[DFT (r2SCAN)] Be2SrN2 (I4/mcm, tetragonal): energy of formation = -1.22 eV/atom
[DFT (r2SCAN)] B11 CuTi: energy of formation = -0.14 eV/atom; vs observed: formation enthalpy = -22.2 kJ/mol, or -0.115 eV/atom (powder, calorimetry)
[DFT (r2SCAN)] Ca9Si3Sb2 (I-4m2, tetragonal): energy of formation = -0.72 eV/atom
[hybrid DFT (HSE06)] Hg2CsF6 (P4/mmm, tetragonal): energy of formation = -1.61 eV/atom